rev-vdW-DF2 predicts that GeC (P63/mmc) (-3.6% uniaxial strain along [0001], other dimensions held) (remark: without LO-TO splitting) has a highest Γ-point phonon frequency of 844 1/cm.

BEEF-vdW predicts that zircon-type LuPO4 (I41/amd) has a bulk modulus B of 134 GPa. Measurements on it find a bulk modulus of 184 GPa (powder, high-pressure X-ray diffraction).

HSE06 predicts that Ba2OsBiO6 (R-3) (remark: doubtful: it includes the strain energy of another functional's geometry) has a formation energy of -1.88 eV per atom.

r2SCAN predicts that La2Ir4As3P (P-4m2) has a modulus of rigidity (G) of 74.6 GPa, an E of 195 GPa, a Poisson's ratio (μ) of 0.31, a volumetric mass density of 11.8 g/cm³, a bulk modulus of 167 GPa and a universal anisotropy index (5G_V/G_R + K_V/K_R − 6) of 0.03.

r2SCAN predicts that KV5Se8 (Cm) has an elastic modulus c46 of 10.5 GPa.

r2SCAN gives Os2Al3 (I4/mmm) a maximum ρλ over the transport axes of 40.7 ×10⁻¹⁶ Ω m².

r2SCAN gives Hf3SiO (Cmcm) a computed energy gap of 0.00 eV.

PBEsol predicts that Ta2NbWRu2 (Cmmm) (at 10 GPa) has an electronic DOS in a window of about ±0.2 eV centered on the Fermi energy of 0.674 states/eV per atom.

r2SCAN gives ordered Ga0.5Al0.5O (R-3m) (at 300 K) (remark: These force constants put the top of the spectrum at 736 cm⁻¹, where frozen waves give 822, so the fit is doubtful) a median phonon MFP for thermal transport of 39 nm, a median v_g of heat-carrying phonons of 4.8 km/s and a median relaxation time of heat-carrying phonons of 7.8 ps.

r2SCAN predicts that NbPd2Pt5 (I4/mmm) has an interband contribution to ε_2 at 0.5 eV of 98, an interband contribution to ε_2 at 0.75 eV of 90, an interband contribution to ε_2 at 1 eV of 71, an interband contribution to ε_2 at 1.25 eV of 63, an interband contribution to ε_2 at 1.5 eV of 49 and an interband contribution to ε_2 at 2 eV of 31.

r2SCAN gives LaNi8P2 (C2/m) a CIELAB lightness L* of 80, a CIELAB red-green coordinate a* of 0.00, a b* of 5 and a C* (CIELAB color) of 5.

r2SCAN gives ordered Mg0.25Zn0.75Au (P4/mmm) an Au-5d N(E_F) per eV per Au atom of 0.051 and a Zn-3d N(E_F) per eV per Zn atom of 0.005.

r²SCAN with the gap of HSE06, with independent particles predicts that TaRuSb (F-43m) (gap: HSE06, wavelength: 365, period: 100, width: 30, height: 50) has a 365 nm refractive index (RI) of the film of 4.31 and an optical constant k of the film at 365 nm of 2.78.

HSE06 predicts that KYS2 (R-3m) has an optical permittivity ε_opt of 4.31, a refractive index n of 2.08, a linear birefringence of 0.220, a reflectivity below the band gap of 0.122 and an electronic polarizability volume of 12.8 Å³ per formula unit.

HSE06 predicts that AgGePH3Br3 (Pc) has a computed energy gap of 3.56 eV.

HSE06 predicts that the complex formed by a H interstitial and an O-on-N antisite defect in sinoite (Si2N2O) (remark: O_N–H_i(+2) is lower with its parts further apart) has a magnetic moment (q = +2) of 0 μB.